Calculated properties

* rock-salt YN (Fm-3m): r²SCAN, at 300 K with vibrations vibrationally corrected r²SCAN volume at 300 K 14.82 Å³/atom; vs observed: volume = 14.65 Å³/atom (diffraction)
* nadorite (PbSbO2Cl), n-type carriers: r²SCAN + spin-orbit coupling Seebeck coefficient (1e+18 cm⁻³ doping, 300 K) -365 uV/K, Seebeck coefficient (1e+19 cm⁻³ doping, 300 K) -178 uV/K, Seebeck coefficient (1e+20 cm⁻³ doping, 300 K) -53 uV/K
* BaS2F10 (C2/c): r²SCAN+rVV10 (remark: without LO-TO splitting) ω_max(Γ) 811 cm^-1
* lanthanum manganese zirconium sulfide (La2MnZrS6) (P21/c), at 600 K: r2SCAN median heat-carrier MFP 9.6 nm, median speed of heat-carrying phonons 2.3 km/s, median phonon lifetime (heat-carrying modes) 3.5 ps
* cesium indium actinium iodide (CsIn2AcI6) (R3): r²SCAN+rVV10 mean Bader charge on cesium atoms 0.84 e, mean Bader charge on indium atoms 0.64 e, mean Bader charge on actinium atoms 2.04 e, mean Bader charge on iodine atoms -0.70 e
* GaAs/Mg0.625Zn0.375S interface on GaAs(110): HSE06 + spin-orbit coupling valence band offset of GaAs with respect to Mg0.625Zn0.375S 2.143 eV, computed bandgap of GaAs 1.304 eV, computed bandgap of Mg0.625Zn0.375S 3.755 eV
* CuAu-ordered Ga0.5Al0.5As: r²SCAN + spin-orbit coupling equilibrium electron-hole pair density of the undoped crystal at 900 K 8.7e+15 cm⁻³
* vuorelainenite (V2MnO4): r²SCAN+rVV10 (remark: not the ground state) enthalpy of formation -2.5 eV/atom
* diarsenic triselenide (C2/m), Ge-on-As substitution, site 4i at 0.3 0 0.86: r²SCAN+rVV10 with HSE06 band edges spectral width of the emission at T = 300 K (e⁻ capture, initial q = 0) 0.24 eV
* Ti4NbRu (C2/m): r2SCAN DOS(E_F) 1.13 per eV per atom
* intermetallic MnFeGa (P63/mmc): r2SCAN K_0 147 GPa
* Mn2Rh3Ge (Cmmm): r²SCAN + spin-orbit coupling magnetocrystalline anisotropy K 0.34 MJ/m³, magnetic anisotropy ΔE 0.088 meV per magnetic atom, hardness parameter κ 0.50, theoretical limit of the magnetic energy product (BH)_max 341 kJ/m³, net spin magnetization 1.31 T